{"compound": "Rh4Pt5", "space_group": "I4/mmm", "method": "GGA-PBEsol", "remark": "without LO-TO splitting", "highest optical phonon frequency at Γ [cm^-1]": 203}
{"compound": "IrGe", "space_group": "Pnma", "method": "GGA-PBEsol", "remark": "without LO-TO splitting", "highest optical phonon frequency at Γ [cm^-1]": 261}
{"compound": "CsRb2At3", "space_group": "P-3m1", "system": "+0.5% biaxial strain parallel to (0001)", "method": "r²SCAN", "remark": "without LO-TO splitting", "highest optical phonon frequency at Γ [cm^-1]": 80}
{"compound": "CsRbAuSb", "space_group": "P21/m", "method": "r²SCAN+rVV10", "remark": "without LO-TO splitting", "highest optical phonon frequency at Γ [cm^-1]": 179}
{"compound": "AgInSb (silver indium antimonide)", "space_group": "I4mm", "method": "MACE-MPA-0 (machine-learned potential)", "remark": "without LO-TO splitting", "highest optical phonon frequency at Γ [cm^-1]": 92}
{"compound": "orthorhombic Ta3N5", "experimental value": "Ta3N5 (orthorhombic Ta3N5, Cmcm): highest zone-centre phonon 910 cm⁻¹ (film, 300 K, Raman spectroscopy)", "method": "vdW-DF-cx", "remark": "without LO-TO splitting", "highest optical phonon frequency at Γ [cm^-1]": 885}
{"compound": "Rb2NaMoF6 (rubidium sodium molybdenum fluoride)", "space_group": "Fm-3m", "method": "r²SCAN+U", "remark": "without LO-TO splitting", "highest optical phonon frequency at Γ [cm^-1]": 536}
{"compound": "InGa4P5 (indium gallium phosphide)", "space_group": "I-4", "method": "GFN1-xTB (tight binding)", "remark": "without LO-TO splitting", "highest optical phonon frequency at Γ [cm^-1]": 349}